DFT results

LiHBrCl in Cm
functional: r2SCAN+rVV10
volume: 21.8 Å³ per atom

ordered Hf0.125Ti0.875N in Fm-3m
functional: r2SCAN
volume: 9.8 Å³ per atom

MoCrRh4 in Amm2
functional: r2SCAN
electric field gradient (EFG) V_zz at molybdenum nuclei: -0.58 ×10²¹ V/m²
η_Q(Mo): 0.57
Mo quadrupolar coupling constant C_Q (absolute value): 0.310 MHz
highest pure quadrupole resonance frequency of molybdenum: 0.088 MHz
electric field gradient (EFG) V_zz at chromium nuclei: -0.42 ×10²¹ V/m²
η_Q(Cr): 0.92

Ba3HfZrSnO9 in P3m1
functional: PBEsol
min. optical phonon freq. at Γ (imag. as negative): 88.86 cm⁻¹
ε_∞ (isotropic average): 4.716
directionally averaged long-wavelength refractive index: 2.172
optical birefringence (extraordinary minus ordinary): -0.002

SrAgZn in P-6m2
functional: r2SCAN
volume: 25.9 Å³ per atom

Zr5Mn4Pd in P4/mmm
functional: r2SCAN + SOC
Pd orbital magnetic moment (spin quantization axis along c): 0.004 μ_B
m_L(Pd) with spins along the a direction: 0.008 μ_B

HoRh in Pm-3m
functional: SCAN
a-axis lattice constant: 3.362 Å
measured: a = 3.387 Å (CsCl type)

V0.067Be0.933Se in F-43m, randomly substituted solid solution
functional: r2SCAN
formation energy from the elements: -0.89 eV/atom

Cs2CuPuI6 in C2/m
functional: r2SCAN+rVV10
magnetization M: 0.00 μB per atom

Pd2Ag3Au6 in C2/m
functional: r2SCAN
volume: 16.9 Å³ per atom

Pr4N2Te3 in Pnma
functional: r2SCAN+rVV10 shifted to the HSE06 gap
remark: 4f levels left out
computed absorption onset relative to the band gap: 0.54 eV
direct absorption edge (α = 10 μm⁻¹): 2.52 eV
direct contribution to the absorption coefficient at 589 nm: 2.8 per μm
ideal solar cell efficiency for a 0.5 μm thick absorber with direct absorption only: 17.9 %

KVO2(SO4) in P212121, 300 K
functional: r2SCAN
lattice heat conductivity: 1.0 W m-1 K-1
phonon thermal conductivity of the isotopically pure crystal: 1.0 W m-1 K-1
lattice thermal conductivity κ_L for 100 nm grains: 0.96 W m-1 K-1
thermal diffusivity of the lattice: 0.49 mm²/s
isochoric volumetric heat capacity: 2.04 MJ/(m³ K)

C15H12F2N4O in P-1
functional: r2SCAN + SOC
valence-band spin splitting: 0.00 meV
VB spin-splitting coefficient α: 0.00 eV Å
spin splitting Δ_CB: 0.00 meV
spin-splitting coefficient α for conduction electrons: 0.00 eV Å

amorphous Ge0.27Si0.24Te0.23Se0.26
functional: r2SCAN+rVV10
remark: a learned potential made the glass; this method failed its lab check; its conductivities tend to be low
Allen-Feldman thermal conductivity at 300 K: 0.166 W m-1 K-1
thermal diffusivity D at T = 300 K: 0.126 mm²/s

FrTl3Br4 in Cmmm
functional: r2SCAN+rVV10
hull distance: 59 meV atom⁻¹
mass per unit volume: 6.11 g/cm^3
ΔE_f with SOC: -1.090 eV/atom

WAlO4 in Cmmm
functional: PBEsol
volume: 9.9 Å³ per atom
measured: WAlO4 (C2/m): volume 9.78 Å³/atom (diffraction)